As measured, SnSe (Pnma) has a Poisson's ratio of 0.37 (ultrasonic pulse echo), a transverse speed of sound of 1.25 km/s (ultrasonic pulse echo) and a Debye temperature of 189 K (polycrystal, calorimetric, T^3 term of the low-temperature heat capacity). As measured, SnSe (α, Pnma) has a longitudinal speed of sound of 2717 m/s. rock salt SnSe was studied in PBEsol, where its Poisson's ratio (Hill average) equals 0.275, its longitudinal speed of sound in a polycrystal equals 3.983 km/s, its transverse speed of sound in a polycrystal equals 2.220 km/s and its elastic Debye temperature equals 247.8 K.